Simulation summary

Li2NiGe [#166]; r2SCAN; mean atomic volume 12 Å^3/atom
HgZn3 [Cmcm]; r2SCAN; mean atomic volume 17 Å^3/atom
c-Si; PBE; mean atomic volume 21 Å^3/atom [measured: volume = 20.02 Å³/atom (298 K, diffraction)]
TiPO3N [Ama2]; r2SCAN+D4; mean atomic volume 11 Å^3/atom
CaGaSnH [#156]; PET-OMAD-S (machine-learned potential); mean atomic volume 19 Å^3/atom [measured: volume = 20.68 Å³/atom (diffraction)]
TeSe3 [#167]; r2SCAN+D4; mean atomic volume 25 Å^3/atom
NaAuO2 [#53]; HSE06; mean atomic volume 14 Å^3/atom
Ti2CN [#166]; r2SCAN; mean atomic volume 10 Å^3/atom
tetragonal LaC2 [I4/mmm], at 8 GPa; PBEsol; mean atomic volume 15 Å^3/atom [measured: LaC2 (I4/mmm) at ambient pressure: volume = 16.95 Å³/atom (diffraction)]
BaCaGe [#62]; r2SCAN; mean atomic volume 33 Å^3/atom
Ta2VB6 [R-3m]; PET-OMAD-S (machine-learned potential); mean atomic volume 9 Å^3/atom
Hg7As6O18 [#155]; r2SCAN; mean atomic volume 15 Å^3/atom